DFT results

formula & space group & case & experiment & functional & remark & result \\
\hline
triclinic Sn$_{3}$Ge$_{3}$Se$_{5}$Te & P1 & - & - & DFT-HSE06 & - & computed largest E$_{g}$ near the Fermi energy 0.435 eV; computed gap between the highest occupied and lowest unoccupied levels 0.435 eV \\
monoclinic C$_{2}$H$_{8}$Cl$_{2}$CuN$_{4}$(100) & C2/c & top layer H, then H, C, H, H and H, from the bulk band edges & - & DFT-HSE06 & - & E$_{vac}$ − E$_{VBM}$ 6.2 eV \\
Cu2Al & P-3m1 & - & - & DFT-r2SCAN & - & wavelength at the reflectance minimum 630 nm; reflectivity at the dip 39 % \\
Sc5TiPt6 & Immm & - & - & DFT-r2SCAN & - & lightness in the CIE L*a*b* color space 77; a* 0.00; yellowness (b*) 37; chroma in the CIE L*a*b* colour space 37 \\
tetragonal gold difluoride & I4/mcm & - & - & DFT-r2SCAN & - & density of states effective mass for electrons 3.7 m₀; N$_{c}$ at 300 K 1.8e+20 cm⁻³; energy of the next conduction band above the lowest one 0.00 eV; m$_{h}$* 3.7 m₀; hole DOS mass m$_{dh}$ 6.0 m₀; effective density of states in the valence band at 300 K 3.7e+20 cm⁻³ \\
tetragonal LaAg$_{2}$SnSi & I4mm & - & - & DFT-r2SCAN & - & 450 nm reflectance 50 %; 550 nm reflectance 50 %; 633 nm reflectance 48 %; 650 nm reflectance 47 % \\
rhombohedral arsenic(III) iodide & R-3 & - & - & optB86b-vdW & it relaxed far from the starting structure & computed lowest direct bandgap 1.97 eV \\
Ho2Ti2O7 & Fd-3m & - & - & DFT-r2SCAN & - & high-frequency dielectric constant 5.41; index of refraction (n) 2.33; birefringence Δn 0.000; reflectance R (hν < E$_{g}$) 0.159; electronic polarizability α$_{e}$ 18.1 Å³ per formula unit \\
beta-MgMoO4 & C2/m & - & optical gap = 4.97 eV (the energy at which the edge's Urbach tails converge, from 100 to 500 K, by optical absorption, on a single crystal) & GW (G₀W₀@r2SCAN) & - & computed lowest direct bandgap 6.55 eV; quasiparticle residue at the top of the valence band 0.76; Z(CBM) 0.80; computed band-gap energy (incl. SOC) 6.50 eV; computed minimum vertical band gap in the presence of SOC 6.54 eV \\
tetragonal BaNbO$_{2}$N & P4mm & evaluated at temperature T = 600 K & - & DFT-r2SCAN & - & ω at 50% κ$_{ph}$ accumulation (100 nm grains) 123 cm-1; ω at 90% κ$_{ph}$ accumulation (100 nm grains) 540 cm-1 \\
rhombohedral GaAlGe$_{2}$Si$_{4}$Te$_{2}$ & R3m & - & - & r2SCAN+rVV10 & - & calculated density 4.12 g cm⁻³; crystal binding energy relative to isolated atoms 4.07 eV per atom \\
monoclinic CsLiTlBr$_{3}$ & P2$_{1}$/m & - & - & r2SCAN+rVV10 & - & volume per atom 38 Å³/atom \\